Within r2SCAN, from the optical spectrum, triclinic Al2Rh13 [P-1] is found to have a plasma energy of the free electrons of 3.33 eV. Within r2SCAN, from the optical spectrum, Zr5BN4 [I4/m] is found to have a plasma energy of the free electrons of 5.72 eV. W2N3 [P63/mmc] was studied in r2SCAN, from the optical spectrum, where its plasma energy of the free electrons equals 3.80 eV. Within r2SCAN, from the optical spectrum, monoclinic Pd7Se2 [P21/c] is found to have a plasma energy of the free electrons of 2.42 eV. Within r2SCAN, from the optical spectrum, hexagonal hafnium nitride (HfN) [P63/mmc] is found to have a plasma energy of the free electrons of 2.55 eV. Experiment gives HfN (Fm-3m) a plasma energy of 8.09 eV (film, 295 K, Drude-Lorentz fit to published optical spectra). Within r2SCAN, from the optical spectrum, rhombohedral CN3Zr4 [R-3m] is found to have a plasma energy of the free electrons of 7.00 eV. Within r2SCAN+rVV10, from the optical spectrum, trigonal I2LaSe4Sr2Y2 [P-3m1] is found to have a plasma energy of the free electrons of 2.76 eV. Ca2Y6SbSe7 [Fm-3m] was studied in r2SCAN, from the optical spectrum, where its plasma energy of the free electrons equals 3.34 eV. Within r2SCAN, from the optical spectrum, HoNiO3 [Pnma] is found to have a plasma energy of the free electrons of 2.35 eV. Within r2SCAN+rVV10, from the optical spectrum, monoclinic Hf4LiTe8 [C2/m] is found to have a plasma energy of the free electrons of 2.55 eV. L21 Cu2InTb was studied in r2SCAN+rVV10, from the optical spectrum, where its plasma energy of the free electrons equals 4.95 eV. Within r2SCAN, from the optical spectrum, Mn5Al [Cmmm] is found to have a plasma energy of the free electrons of 3.72 eV. tetragonal LaMnNP [P4/nmm] was studied in r2SCAN, from the optical spectrum, where its plasma energy of the free electrons equals 1.91 eV. tetragonal Ba7Bi8O24 [I-4] was studied in r2SCAN, from the optical spectrum, where its plasma energy of the free electrons equals 2.50 eV. rhombohedral Cd15Na2Sr2 [R-3m] was studied in r2SCAN, from the optical spectrum, where its plasma energy of the free electrons equals 4.86 eV.